We ran r2SCAN and r2SCAN+rVV10 on Ba3AlAs3 in Cmce and found that its electronic dielectric constant is 8.29, its phonon contribution to the static permittivity is 10.7, its optical index n is 2.88, its optical birefringence is 0.142, its reflectance in the transparent region below the gap is 0.235 and its clamped-ion polarisability is 38.4 Å³ per formula unit.
When Sr2Ca2Sb2S in I4/mmm is calculated with r2SCAN and r2SCAN+rVV10, the electronic dielectric constant is 7.97, the phonon contribution to the static permittivity is 18.3, the optical index n is 2.82, the optical birefringence is 0.125, the reflectance in the transparent region below the gap is 0.227 and the clamped-ion polarisability is 38.0 Å³ per formula unit.
We ran HSE06 hybrid DFT on Ba4MnRuO8 in Cmmm and found that its electronic dielectric constant is 4.85, its optical index n is 2.20, its optical birefringence is 0.029, its reflectance in the transparent region below the gap is 0.141 and its clamped-ion polarisability is 29.0 Å³ per formula unit.
We ran HSE06 hybrid DFT on AlWO4 in C2/m and found that its electronic dielectric constant is 4.95, its optical index n is 2.23, its optical birefringence is 0.578, its reflectance in the transparent region below the gap is 0.144 and its clamped-ion polarisability is 8.07 Å³ per formula unit.
We ran r2SCAN and r2SCAN+rVV10 on MgHgTe2 in Pmn2_1 and found that its electronic dielectric constant is 7.84, its phonon contribution to the static permittivity is 4.87, its optical index n is 2.80, its optical birefringence is 0.136, its reflectance in the transparent region below the gap is 0.224 and its clamped-ion polarisability is 22.6 Å³ per formula unit.
When Ba2RhF8 in C2/m is calculated with HSE06 hybrid DFT, the electronic dielectric constant is 2.34, the optical index n is 1.53, the optical birefringence is 0.068, the reflectance in the transparent region below the gap is 0.044 and the clamped-ion polarisability is 14.5 Å³ per formula unit.
We ran r2SCAN+rVV10 shifted to the HSE06 gap on PuHfBr6 in C2/m and found that its electronic dielectric constant is 19.2, its index of refraction n for 589 nm light is 1.95, its static electronic birefringence is 4.785, its birefringence (λ = 589 nm) is 0.422, its optical absorption edge at 1 μm⁻¹ (direct transitions only) is 0.32 eV and its calculated onset–gap separation (E_onset − E_gap) is 0.00 eV.
When K2Li3FeO4 in P21/c is calculated with r2SCAN+U and HSE06, the electronic dielectric constant is 2.97, the phonon contribution to the static permittivity is 6.04, the optical index n is 1.72, the optical birefringence is 0.014, the reflectance in the transparent region below the gap is 0.071 and the clamped-ion polarisability is 11.7 Å³ per formula unit.
We ran HSE06 hybrid DFT on CaBi2O6 in P4_2/mnm and found that its electronic dielectric constant is 5.24, its optical index n is 2.29, its optical birefringence is 0.079, its reflectance in the transparent region below the gap is 0.154 and its clamped-ion polarisability is 17.8 Å³ per formula unit.
When TlMnZrF7 in Cmcm is calculated with HSE06 hybrid DFT, the electronic dielectric constant is 2.52, the optical index n is 1.59, the optical birefringence is 0.019, the reflectance in the transparent region below the gap is 0.051 and the clamped-ion polarisability is 12.2 Å³ per formula unit.
When SrCu2SiS4 in I-42m is calculated with HSE06 hybrid DFT, the electronic dielectric constant is 5.64, the optical index n is 2.37, the optical birefringence is 0.164, the reflectance in the transparent region below the gap is 0.166 and the clamped-ion polarisability is 22.9 Å³ per formula unit.
When BaBeSiO4 in Cm is calculated with r2SCAN meta-GGA, the electronic dielectric constant is 2.82, the phonon contribution to the static permittivity is 6.28, the optical index n is 1.68, the optical birefringence is 0.025, the reflectance in the transparent region below the gap is 0.064 and the clamped-ion polarisability is 8.63 Å³ per formula unit.
We ran HSE06 hybrid DFT on SmAsO4 in I41/a and found that its electronic dielectric constant is 3.55, its optical index n is 1.89, its optical birefringence is 0.029, its reflectance in the transparent region below the gap is 0.094 and its clamped-ion polarisability is 8.09 Å³ per formula unit.
When Hg2CdO2(SeO4) in P-1 is calculated with r2SCAN meta-GGA, the electronic dielectric constant is 3.93, the phonon contribution to the static permittivity is 5.17, the optical index n is 1.98, the optical birefringence is 0.270, the reflectance in the transparent region below the gap is 0.108 and the clamped-ion polarisability is 18.3 Å³ per formula unit.
We ran HSE06 hybrid DFT on RbMoO(PO4)Cl in P4/nmm and found that its electronic dielectric constant is 2.82, its optical index n is 1.68, its optical birefringence is 0.064, its reflectance in the transparent region below the gap is 0.064 and its clamped-ion polarisability is 14.3 Å³ per formula unit.
Measurements on YOF (orthorhombic) find a refractive index of 1.76 (at 589 nm). When YOF in P21/c is calculated with r2SCAN meta-GGA, the electronic dielectric constant is 3.07, the phonon contribution to the static permittivity is 6.80, the optical index n is 1.75, the optical birefringence is 0.116, the reflectance in the transparent region below the gap is 0.075 and the clamped-ion polarisability is 4.14 Å³ per formula unit.
When AlGeO3 in P-31m is calculated with r2SCAN meta-GGA, the electronic dielectric constant is 3.32, the wavenumber of the lowest optical phonon at the Γ point is 202 cm^-1 and the highest optical phonon frequency for q → 0 including the nonanalytic term is 850 cm^-1.
We ran HSE06 hybrid DFT on CrSbF10 in P21/c and found that its electronic dielectric constant is 2.31, its optical index n is 1.52, its optical birefringence is 0.005, its reflectance in the transparent region below the gap is 0.043 and its clamped-ion polarisability is 11.2 Å³ per formula unit.
When ScNiAs in F-43m is calculated with HSE06 hybrid DFT, the electronic dielectric constant is 14.4, the optical index n is 3.80, the optical birefringence is 0.000, the reflectance in the transparent region below the gap is 0.340 and the clamped-ion polarisability is 9.48 Å³ per formula unit.
We ran r2SCAN+U and HSE06 on Y3CrO6 in R-3 and found that its electronic dielectric constant is 3.83, its phonon contribution to the static permittivity is 7.92, its optical index n is 1.96, its optical birefringence is 0.034, its reflectance in the transparent region below the gap is 0.105 and its clamped-ion polarisability is 15.6 Å³ per formula unit.
When Ga2TeS2 in I4_1md is calculated with r2SCAN meta-GGA, the electronic dielectric constant is 5.84, the wavenumber of the lowest optical phonon at the Γ point is 53 cm^-1, the highest optical phonon frequency for q → 0 including the nonanalytic term is 384 cm^-1 and the mean polar phonon frequency is 130 cm^-1.
Measurements on AlPO4 (P3221) find an electronic permittivity of 2.35 (along c, optical value quoted from Weber's handbook). Measurements on AlPO4 (berlinite, P3121) find a refractive index of 1.524 (at 589 nm). We ran HSE06 hybrid DFT on AlPO4 in C2 and found that its electronic dielectric constant is 2.00, its optical index n is 1.41, its optical birefringence is 0.008, its reflectance in the transparent region below the gap is 0.029 and its clamped-ion polarisability is 5.77 Å³ per formula unit.
When CuMgInTe3 in Cm is calculated with r2SCAN and r2SCAN+rVV10, the electronic dielectric constant is 8.46, the phonon contribution to the static permittivity is 2.27, the optical index n is 2.91, the optical birefringence is 0.050, the reflectance in the transparent region below the gap is 0.238 and the clamped-ion polarisability is 31.7 Å³ per formula unit.
When indium monotelluride in R-3m is calculated with r2SCAN and r2SCAN+rVV10, the electronic dielectric constant is 8.51, the phonon contribution to the static permittivity is 2.22, the optical index n is 2.92, the optical birefringence is 0.073, the reflectance in the transparent region below the gap is 0.240 and the clamped-ion polarisability is 12.3 Å³ per formula unit.